hexagonal yttrium monoaluminate (P63/mmc)
functional: BLYP
atomic volume: 12.3 Å^3/atom
experiment: volume = 12.34 Å³/atom (diffraction)

InBi (P63mc)
functional: r2SCAN+D3(BJ)
atomic volume: 37.8 Å^3/atom
experiment: InBi (P4/nmm): volume = 29.88 Å³/atom (diffraction)

chalcostibite CuSbS2 (Pnma), +1.5% uniaxial strain along [100]
functional: PET-MAD-S 1.6 (machine-learned potential)
atomic volume: 21.2 Å^3/atom
experiment: unstrained CuSbS2 (Pnma): volume = 20.70 Å³/atom (diffraction)

Sc3In (Pm-3m)
functional: HSEsol
atomic volume: 22.7 Å^3/atom
experiment: Sc3In (P63/mmc): volume = 23.13 Å³/atom (diffraction)

RuW18S35 (P3m1)
functional: vdW-DF3-opt2
atomic volume: 17.7 Å^3/atom

RbLiS (P4/nmm)
functional: r2SCAN meta-GGA
atomic volume: 23.6 Å^3/atom
experiment: volume = 23.67 Å³/atom (diffraction)

K2SeBr6 (Fm-3m)
functional: r2SCAN+rVV10
atomic volume: 30.9 Å^3/atom
experiment: volume = 30.91 Å³/atom (diffraction)

La4Rh7As6 (Im-3m)
functional: r2SCAN meta-GGA
atomic volume: 18.9 Å^3/atom

CoNi4Pt (Imma)
functional: r2SCAN meta-GGA
atomic volume: 11.5 Å^3/atom

MoSi2-type OsAl2
functional: vdW-DF2
atomic volume: 14.7 Å^3/atom

Y2Mn2Ga2B (C2/m), -1% biaxial strain parallel to (100)
functional: DFT (PBEsol)
atomic volume: 16.0 Å^3/atom

MoSe2 (molybdenum(IV) selenide) (P-6m2)
functional: r2SCAN+rVV10
atomic volume: 22.6 Å^3/atom